Calculated properties

RbVI3 (P63/mmc) by GGA-PBE -> volume 39.2 Å³/atom [expt.: RbVI3 (P63cm): volume = 37.76 Å³/atom (diffraction)]